Computed values

[DFT (r2SCAN)] BaLaGaO4 (P2_12_12_1): volume = 15.3 Å³/atom [expt.: volume 15.42 Å³/atom (diffraction)]
[DFT (PBEsol)] KTh2N3 (Immm): magnetic moment = 0.00 μB/atom
[DFT-LDA] CdPbSe2 (P-4m2) (remark: doubtful): mean electronic relative permittivity = 8.582, long-wavelength refractive index (mean over directions) = 2.930
[MACE-MPA-0 (machine-learned potential)] A15 V3Si: volume = 12.7 Å³/atom [expt.: volume 13.03 Å³/atom (diffraction)]
[hybrid DFT (HSE06)] BaCaTiO4 (Cmcm): theoretical band gap = 5.37 eV
[PET-OMAD-S (machine-learned potential)] hcp Ag (P63/mmc), started as hcp: volume = 16.6 Å³/atom [expt.: volume 17.81 Å³/atom (diffraction)]
[DFT (PBEsol)] InGa2N3 (P3m1), +1% (0001) biaxial strain: theoretical band gap = 0.48 eV
[r2SCAN+U] NaTi2VO6 (C2/m): volume = 11.5 Å³/atom
[DFT (r2SCAN)] LaPt2Be2 (Fddd): density = 10.52 g/cm³, cohesive energy = 5.47 eV/atom, states at Fermi level = 0.476 per eV per atom
[DFT-LDA] GaVC2 (P3m1), Hg_Ga (4-fold site), site fraction 1/8 (remark: doubtful: it includes the strain energy of another functional's geometry): substitution energy = 1.68 eV
[DFT (PBEsol)] zinc-blende HgSe (F-43m): lattice constant a = 6.146 Å, density = 7.999 g/cm³, mean distance to the nearest neighbour = 2.661 Å, mean distance from Hg to its 4 nearest neighbours = 2.661 Å [expt.: a = 6.074 Å (zinc blende), density 8.27 g/cm³ (zincblende)]
[r2SCAN+rVV10] ZnAl2GeP4 (Pmn21): formation energy = -0.49 eV/atom
[LAK] CsCl-type LiAg (Pm-3m) (remark: doubtful): mean Fermi velocity = 9.632 10⁵ m/s
[DFT (r2SCAN)] Pr2ScMoO6 (P21/c): density = 6.55 g/cm³, energy above competing phases = 52 meV/atom
[r2SCAN+rVV10] Li3La2Bi3 (R-3m): magnetic moment = 0.00 μB/atom
[DFT (PBEsol)] ReCrO6 (P4/mmm) (remark: doubtful): volume = 12.4 Å³/atom
[DFT (r2SCAN)] YAuO2 (P6_3/mmc): volume = 16.5 Å³/atom
[r2SCAN+rVV10] SrCu2SnSe4 (Ama2): magnetic moment = 0.00 μB/atom
[DFT (PBE)] Cr4Ta4Si7 (I4/mmm): volume = 13.8 Å³/atom
[PBE+D3] zinc-blende AlAs (F-43m), +1.6% uniaxial strain along [001], other dimensions held (remark: without LO-TO splitting): highest zone-center phonon = 346 cm-1 [expt.: unstrained AlAs (zinc blende, F-43m): highest zone-centre phonon 363 cm⁻¹ (Raman)]
[DFT (r2SCAN)] Mn7TeO12 (R-3): density = 5.25 g/cm³, energy above competing phases = 90 meV/atom, cohesive energy = 4.80 eV/atom, states at Fermi level = 0.20 per eV per atom
[DFT (r2SCAN)] SmAuIn (P-62m): volume = 23.7 Å³/atom [expt.: volume 23.16 Å³/atom (diffraction)]
[hybrid DFT (HSE06)] Li2Ce4N4S3 (R3m): theoretical band gap = 2.04 eV
[r2SCAN+rVV10] Cs2O (Pnnm): volume = 31.2 Å³/atom [expt.: Cs2O (R-3m): volume 33.10 Å³/atom (diffraction)]